crystal & symmetry & system & theory & average volume per atom [Å³ per atom] & experiment \\
\hline
LaInSeTe & R3m & - & BLYP & 38 & - \\
K6NaCaSc(CN2)6 & P2/m & - & DFT (r2SCAN) & 15 & - \\
Y8ZnAs3Te4 & R-3m & - & r²SCAN+rVV10 & 27 & - \\
AgCuCo$_{2}$O$_{4}$ & P$\bar{6}$m2 & - & PET-OMat-S (machine-learned potential) & 11 & - \\
ordered HfTe$_{0.25}$Se$_{0.75}$ & C2 & - & DFT (PBEsol) & 20 & - \\
C$_{5}$H$_{4}$N$_{4}$O & C2/c & - & r²SCAN+rVV10 & 10 & volume = 9.99 Å³/atom (123 K, diffraction) \\
Ti$_{6}$AuPd & Pm$\bar{3}$ & - & DFT (LDA) & 15 & - \\
TaC$_{2}$ & P6/mmm & - & DFT (LDA) & 9 & - \\
BaIrCu$_{2}$ & R3m & - & DFT (r2SCAN) & 22 & - \\
Rb$_{4}$Ge(P$_{2}$Se$_{6}$)$_{2}$ & Pca2$_{1}$ & - & DFT (r2SCAN) & 32 & volume = 30.18 Å³/atom (293 K, diffraction) \\
AlB2-type manganese diboride & - & - & r²SCAN+D4 & 8 & volume = 7.92 Å³/atom (diffraction) \\
CuGaAlO$_{4}$ & P4$_{1}$22 & - & DFT (r2SCAN) & 10 & - \\
ScInAl2N4 & P2/m & - & MACE-MPA-0+D3(BJ) (machine-learned potential) & 10 & - \\
NaGaAs & C2/m & - & hybrid DFT (HSE06) & 23 & - \\
francisite-type BiCu$_{3}$O$_{2}$(SeO$_{3}$)$_{2}$I & - & - & r²SCAN+rVV10 & 15 & - \\
Li$_{3}$In$_{2}$AlTe$_{6}$ & I$\bar{4}$2d & - & DFT (r2SCAN) & 32 & - \\
La$_{2}$PdSi$_{2}$ & C2/m & - & DFT (r2SCAN) & 24 & - \\
Sr2ZnAl3 & Cm & - & DFT (r2SCAN) & 25 & - \\
CuAg$_{5}$ & C2/m & - & DFT (r2SCAN) & 16 & - \\
AgIn$_{2}$AsS$_{2}$ & I$\bar{4}$m2 & - & DFT (LDA) & 24 & - \\
Cu$_{3}$Pt$_{3}$S$_{8}$ & R$\bar{3}$m & - & DFT (r2SCAN) & 18 & - \\
NbRuSi & I4mm & - & PET-OMat-S (machine-learned potential) & 15 & - \\
PtZnGa & P$\bar{6}$2m & - & PET-OMat-S (machine-learned potential) & 16 & - \\
Cu$_{2}$GeTe$_{2}$Se & Imm2 & - & r²SCAN+rVV10 & 25 & - \\
Sn2Ge3SiN8 & R3m & +0.75% uniaxial strain along [0001] & DFT (r2SCAN) & 11 & - \\
SrCuSn & Imm2 & - & DFT (r2SCAN) & 25 & - \\
Cu9In4 & P-43m & at 10 GPa & DFT (r2SCAN) & 13 & - \\
BaOs$_{4}$Sb$_{12}$ skutterudite & - & - & DFT (r2SCAN) & 24 & - \\
ZnAl$_{2}$Se$_{2}$S$_{2}$ & P$\bar{4}$ & - & PET-OMat-S (machine-learned potential) & 23 & - \\
FeSnPb & Ima2 & spins alternating (001) planes & HISS & 22 & - \\
KTlS$_{2}$ & I4/mcm & - & DFT (PBEsol) & 26 & - \\
B$_{2}$S$_{2}$O$_{9}$ & C2 & - & r²SCAN+rVV10 & 10 & - \\